| formula | space group | system | method | remark | result | observed |
|---|---|---|---|---|---|---|
| CuPI5 | P-1 | - | r²SCAN+rVV10 | - | formation energy -0.1 eV per atom | - |
| AlAs1−xPx (x = 0.8125)/ZnxCd1−xS (x = 0.625) heterostructure, strained to Al0.3125Ga0.6875P (110) | - | - | HSE06 + SOC | this method failed a lab check: barrier for electrons | electron barrier from the first layer into the second -0.023 eV | - |
| bcc Ta | - | under biaxial strain of -0.5% in the (111) plane | PBEsol | - | computed band gap 0.0 eV | unstrained Ta (Im-3m): band gap = 0 eV (a metal, no gap) |
| ScSb3Te6 | R-3m | Sb 3d5/2 core level | HSE06 | - | binding energy from the valence band top 525.80 eV | - |
| CsSbH2Cl8 | P-1, no. 2 | vacancy on the H sublattice (VH), Δμ from equilibrium with the host's decomposition products | r²SCAN+rVV10 with HSE06 band edges | - | formation energy with Fermi level at valence band top (charge +1) -0.05 eV; formation energy with Fermi level at valence band top (charge 0) 1.47 eV; formation energy with Fermi level at valence band top (charge -1) 3.70 eV | - |
| Ba-Pt compound Ba2Pt3 | Cmce, no. 64 | - | r²SCAN | - | density of states within about 0.2 eV of the Fermi level 0.295 states/eV per atom | - |
| cubic TaKO3 | - | - | BLYP | doubtful | hole mass (harmonic mean over directions) 1.503 m_e | - |
| strontium cadmium antimonide (Sr2CdSb2) | Cmc21, no. 36 | +1% uniaxial deformation along [001], cell otherwise fixed | PET-MAD-S 1.6 (machine-learned potential) | - | lowest optical phonon at the zone centre (negative if imaginary) 50.03 cm⁻¹ | - |
| potassium plutonium bromide (KPuBr4) | C2/m, no. 12 | - | r²SCAN+rVV10 | - | computed layer band gap 0.89 eV; computed layer band gap with spin-orbit coupling 0.74 eV | - |
| YHfZr2N | P4/mmm | - | PBEsol | - | volume 19 Å³ per atom | - |
| lithiowodginite (Ta3LiO8) | - | - | r²SCAN | - | hole mass (at 7° from a) 1.2 m_e; hole mass (at 7° from the normal to the ab plane) 3.7 m_e; hole mass (along b) 6.7 m_e | - |
| calcium zirconium fluoride (CaZrF6) | R-3, no. 148 | at the lattice parameters of CaTiF6 | r²SCAN | - | lowest optical phonon at the zone centre (negative if imaginary) 66.43 cm⁻¹; mean electronic relative permittivity 1.995; long-wavelength refractive index (mean over directions) 1.412; birefringence (extraordinary less ordinary index) -0.005 | - |
| amorphous silicon aluminum oxynitride (Si0.69Al0.31O0.81N0.69) | - | - | r²SCAN | a learned potential made the glass | static dielectric constant 7.734 | - |
| lanthanum palladium arsenide (La3Pd7As4) | C2/m, no. 12 | - | r²SCAN | - | volume 20 Å³ per atom | - |
| C2/c K2PaF7(20-1) on P42/mnm SnO2(110), fit 2 | - | - | r²SCAN+rVV10 with HSE06 band edges | - | valence offset (film less substrate) -3.73 eV; conduction offset (film less substrate) -0.663 eV | - |
| RbNi(SeO4)2 | R-3 | - | r²SCAN+U | - | energy above hull 60 meV/atom; density 4.01 g/cm³ | - |
| VO2 | Pnma | - | r²SCAN+U shifted to the HSE06 gap | - | computed onset above band gap 0.26 eV; onset of direct absorption at 10 per μm 2.86 eV; direct absorption at 589 nm 0.00 per μm; efficiency of an ideal solar cell 0.5 μm thick by direct absorption 9.6 % | - |
| AlNiON | P4/nmm, no. 129 | - | r²SCAN | - | wavelength (dip in reflectance) 430 nm; reflectance (dip in reflectance) 26 % | - |
| magnesium zinc telluride (MgZn2Te3) | Imm2, no. 44 | - | r²SCAN | - | formation energy -0.7 eV per atom | - |
| LiFeAsO4 | Pc | - | r²SCAN+U | - | largest atomic moment 3.32 μB; magnetisation 0.00 T; lead of parallel spins over the best other order -1.8 meV per magnetic atom | - |
| Sc-W-Fe compound ScWFe | Imma, no. 74 | - | r²SCAN | - | magnetic moment 0.0 μB per atom | - |
| Ho(10-10)/Pb2ZrTiO6(110) [perovskite (100)] | - | - | r²SCAN+rVV10 with HSE06 band edges | this method failed a lab check: a barrier's change between two metals on one substrate; 4f levels left out | hole barrier 2.96 eV | - |
| rubidium manganese tin chloride (Rb4Mn3SnCl12) | Im-3m, no. 229 | - | r²SCAN+U+rVV10 | - | formation energy -1.8 eV per atom | - |
| SrCaC2O6 | Pmc21, no. 26 | - | r²SCAN | - | switching barrier upper bound 85.3 meV/atom; polar well depth upper bound 85.3 meV/atom; ideal switching field upper bound 75.9 MV/cm; non-polar reference's energy above the crystal 85.3 meV/atom | - |
| Nb2C | Pnma | electrons | r²SCAN + SOC | The undoped crystal's own electrons and holes change the coefficient by 10 μV/K or more up to 10²¹ per cm³ at 300 K, up to 10²¹ at 600 K and up to 10²¹ at 900 K, and the second set's often at heavier doping and lower temperature too. Those values hang on the overlap, and on giving electrons and holes the same relaxation time. r2SCAN can close a real gap | Seebeck coefficient at 900 K (doping 1e+18 per cm³) -49 μV/K; Seebeck coefficient at 900 K (doping 1e+19 per cm³) -49 μV/K; Seebeck coefficient at 900 K (doping 1e+20 per cm³) -50 μV/K; Seebeck coefficient at 900 K (doping 1e+21 per cm³) -54 μV/K | - |
| CHN5O2 | P21, no. 4 | - | r²SCAN+rVV10 | - | formation energy 0.1 eV per atom | - |
| Ca-Pt-In-Al compound Ca2Pt4InAl3 | P-4m2, no. 115 | - | r²SCAN | - | colour CIELAB (L*) 85; colour CIELAB (a*) -2; colour CIELAB (b*) 7; colour CIELAB (C*) 8 | - |
| lanthanum palladium fluoride (LaPd2F8) | C2/m, no. 12 | - | r²SCAN | - | electron mass (along b) 40 m_e; electron mass (at 18° from [10−1]) 46 m_e | - |
| Cs2GeCl3Br | I4mm, no. 107 | - | PBEsol | - | electron effective mass 0.24 electron masses | - |
| Hg2Zn3S2Se3 | R3m | - | r²SCAN | - | formation energy -0.6 eV per atom | - |
| ordered Zr2Ga2.5Al0.5 | P4/m, no. 83 | - | r²SCAN | - | interband ε2 (3 eV) 16; interband ε2 (5 eV) 12 | - |
| ordered In0.375Ga0.625As | R3m, no. 160 | ordered, space group R3m, 38% unlike pairs | r²SCAN | - | volume 25 Å³ per atom | - |